At the r²SCAN level, BePdO2 (P42/mmc) shows a mass per unit volume of 6.44 g/cc, an energy above the lowest-energy combination of other phases of 86 meV per atom, a crystal binding energy relative to isolated atoms of 5.09 eV/atom and a DOS(E$_{F}$) of 0.02 per eV per atom.
According to r²SCAN, NdCuIn (P$\bar{6}$2m) has a ΔH$_{f}$ of -0.47 eV/atom.
According to r²SCAN, V$_{5}$Mo$_{2}$(0 0 1) surface (C2/m) (top layer half a layer of V, then V and Mo and, on the other side, top layer half a layer of V, then Mo) has an average surface energy of 3.16 J m⁻² and an average isotropic surface stress (positive = tensile) of 2.3 N/m.
According to r²SCAN, Y2CoNiGe4 (Amm2) has a single-crystal elastic constant C11 of 167 GPa, a single-crystal elastic constant C12 of 71.3 GPa, a single-crystal elastic constant C13 of 109 GPa, a single-crystal elastic constant C22 of 163 GPa, a single-crystal elastic constant C23 of 76.3 GPa and a single-crystal elastic constant C33 of 182 GPa.
According to r2SCAN+rVV10, Cs3CaHg2Cl9 (P-3m1) has an in-plane (ab) hole effective mass of 1.5 m_e and a c-axis hole effective mass of 2.0 m_e.
At the HSE level, Ga$_{4}$AlP$_{2}$As$_{3}$ (R3m) shows a lowest zone-center optical phonon frequency (negative if imaginary) of 48.85 1/cm.
According to r2SCAN+rVV10, K$_{5}$MnZrNbO$_{5}$F$_{6}$(1 0 0) surface (P$\bar{4}$2$_{1}$m) has a surface energy γ of 0.82 J m⁻².
According to r2SCAN+rVV10, AgMg(110) deposited on TaSi$_{2}$(0001) has an interfacial work of separation of 2.33 J m⁻², a W$_{ad}$ (capped at 2γ_metal) of 2.18 J m⁻², a wetting angle of 0 deg and an interfacial spacing d of 2.25 angstrom.
According to r²SCAN, Pr$_{2}$MoB$_{2}$O$_{9}$ (P$\bar{1}$) has an atomic volume of 12.9 A^3/atom. In experiments on Pr2MoB2O9 (P-1), the volume is 12.74 Å³/atom (291 K, diffraction).
According to HSE, $\mathrm{V_{Ag}}^{0}$ (next to 6 Ag and 6 Al) in Ag$_{5}$Al$_{7}$ (P2/m) (24-atom cell, Al-rich) (remark: doubtful: it includes the strain energy of another functional's geometry) has a defect formation energy of 0.64 eV.
At the r2SCAN + SOC level, n-type carriers in La$_{2}$MgZnS$_{5}$ (Cmc2$_{1}$) shows a maximum power factor divided by relaxation time at 300 K of 4.0 ×10¹⁰ W/(m K² s), a maximum power factor divided by relaxation time at 600 K of 10 ×10¹⁰ W/(m K² s) and a maximum power factor divided by relaxation time at 900 K of 16 ×10¹⁰ W/(m K² s).
At the r²SCAN level, zincblende Si$_{0.5}$Ge$_{0.5}$ (+1% uniaxial strain along [110]) shows a mass per unit volume of 3.902 g/cc, an average nearest-neighbour interatomic distance of 2.401 angstrom, a distance from silicon to the closest atom in its first coordination shell of 2.401 angstrom, a longest Si–neighbour distance in the first coordination sphere of 2.410 angstrom and a ⟨ε$_{⊥}$⟩ of -0.186 %.
At the r²SCAN level, ErVO$_{4}$ (I4$_{1}$/a) shows an atomic volume of 11.5 A^3/atom. When ErVO4 (I41/amd) is measured, the volume is 13.17 Å³/atom (diffraction).
According to r2SCAN shifted to the HSE06 gap, YHf$_{2}$F$_{11}$ (Ibam) has an index of refraction for a-polarized light (589 nm) of 1.51, a n (E ∥ b, λ = 589 nm) of 1.51 and a refractive index n$_{c}$ at 589 nm of 1.49.
According to r²SCAN, ThSi2-type YSi2 (I41/amd) has a calculated E$_{g}$ of 0.00 eV. As measured, YSi2 (phase not stated) has a band gap of 0 eV (metallic, no gap).
At the r²SCAN level, LaNi$_{2}$Ge$_{2}$ (P4/nmm) shows a Drude plasma frequency of 4.35 eV, an rms band velocity at the Fermi level of 4.32 ×10⁵ m/s, a ρλ of 11.8 ×10⁻¹⁶ Ω m², a minimum plasma energy ħω_p of 3.23 eV, a highest plasma frequency ω$_{p}$ in any direction of 4.82 eV and a resistivity × MFP along the best axis of 9.61 ×10⁻¹⁶ Ω m².
According to r2SCAN + SOC, n-type carriers in Al$_{2}$SiO (I$\bar{4}$2d) (remark: The undoped crystal's own electrons and holes change the coefficient by 10 μV/K or more up to 10²⁰ per cm³ at 300 K, up to 10²⁰ at 600 K and up to 10²⁰ at 900 K, and the second set's often at heavier doping and lower temperature too. Those values, of which some even have their sign reversed, hang on the overlap, and on giving electrons and holes the same relaxation time. r2SCAN can close a real gap. HSE06 gives these bands no gap) has a thermopower at 300 K for a doping level of 1e+18 cm⁻³ of 18 μV K⁻¹, a thermopower at 300 K for a doping level of 1e+19 cm⁻³ of 18 μV K⁻¹, a thermopower at 300 K for a doping level of 1e+20 cm⁻³ of 12 μV K⁻¹ and a thermopower at 300 K for a doping level of 1e+21 cm⁻³ of -15 μV K⁻¹.
According to HSE, S on O's site in amorphous Ga2O3 (remark: this method missed its lab check; a learned potential made the glass) has a σ of the vertical level E − E$_{V}$ over sites, q = +1 → 0 of 0.70 eV and a σ of the vertical level E − E$_{V}$ over sites, q = 0 → +1 of 0.32 eV.
According to r²SCAN, ScAlSiO$_{5}$ (Pnnm) has a calculated direct band gap of 5.11 eV.
At the r²SCAN level, Li$_{3}$PdIn$_{2}$O$_{6}$ (C2/m) shows an energy above the ground-state hull of 80 meV per atom, a crystal binding energy relative to isolated atoms of 4.19 eV/atom and a mass per unit volume of 5.94 g/cc.
At the HSE level, Ti$_{2}$AuZn (I4/mmm) shows a lowest zone-center optical phonon frequency (negative if imaginary) of 132.3 1/cm.
According to r²SCAN, Ta$_{4}$In (C2/m) has a reflectance at a wavelength of 450 nm of 52 %, a reflectance at a wavelength of 550 nm of 54 %, a reflectance at a wavelength of 633 nm of 55 % and a reflectance at a wavelength of 650 nm of 56 %.
At the r²SCAN level, Sc$_{2}$Pt$_{4}$AlSi (Amm2) shows a shear modulus of 67.7 GPa, a Young's modulus (Y) of 180 GPa, a Poisson's ratio σ of 0.33, a mass per unit volume of 11.9 g/cc, a hydrostatic bulk modulus of 174 GPa and a universal anisotropy factor A$_{U}$ of 1.6.
At the PET-OMAD-S (machine-learned potential) level, SrCa$_{2}$CuN (P4/mmm) (remark: without LO-TO splitting) shows a maximum zone-center phonon frequency (no LO-TO splitting) of 310 1/cm.
At the r2SCAN+rVV10 with HSE06 band edges level, Ge$_{2}$Sb$_{2}$Te$_{5}$(0001) (P$\bar{3}$m1) covered by Sc$_{2}$S$_{3}$(001) (Fddd) shows a valence-band edge of Sc$_{2}$S$_{3}$ above that of Ge$_{2}$Sb$_{2}$Te$_{5}$ of -0.90 eV and a conduction-band edge of Sc$_{2}$S$_{3}$ above that of Ge$_{2}$Sb$_{2}$Te$_{5}$ of 0.70 eV.
According to r²SCAN, Nb$_{8}$Ga (Fmmm) has an average Bader volume per Nb atom of 17.7 Å^3 and an average Bader volume per Ga atom of 17.7 Å^3.
At the r2SCAN + SOC level, Co$_{4}$PtIn$_{5}$ (P4/mmm) shows an orbital moment μ$_{L}$ of Pt for b-axis magnetisation of 0.003 Bohr magnetons.
At the r2SCAN+rVV10 level, Bi substituting for Sn in ZrSnS4 (Pmn21) (1 in 4) shows a calculated occupied-unoccupied gap of 0.000 eV.
According to r²SCAN, Ta$_{6}$Nb$_{5}$Ir (Immm) has a Drude plasma frequency of 5.75 eV, an rms band velocity at the Fermi level of 4.89 ×10⁵ m/s, a ρλ of 7.73 ×10⁻¹⁶ Ω m², a minimum plasma energy ħω_p of 4.89 eV, a highest plasma frequency ω$_{p}$ in any direction of 6.83 eV and a resistivity × MFP along the best axis of 5.81 ×10⁻¹⁶ Ω m².
At the r²SCAN level, ScPd$_{6}$Zn (P4/mmm) shows an atomic volume of 15.1 A^3/atom.
According to r2SCAN+rVV10, YAtBr$_{2}$ (C2/m) has a hole effective mass along a direction 2° from [101] of 2.5 m_e, a hole effective mass along a direction 4° from [10$\bar{1}$] of 3.3 m_e and a hole effective mass along [010] of 6.0 m_e.
According to r²SCAN, FePtAl$_{2}$ (P4/mmm) has a 3d-projected electron count per Fe site in the occupied bands of 6.9, a band center ε_3d − E$_{F}$ of occupied Fe states of -2.36 eV, a 5d-projected electron count per Pt site in the occupied bands of 9.1, a band center ε_5d − E$_{F}$ of occupied Pt states of -4.59 eV, a 3p-projected electron count per Al site in the occupied bands of 2.3 and a band center ε_3p − E$_{F}$ of occupied Al states of -4.67 eV.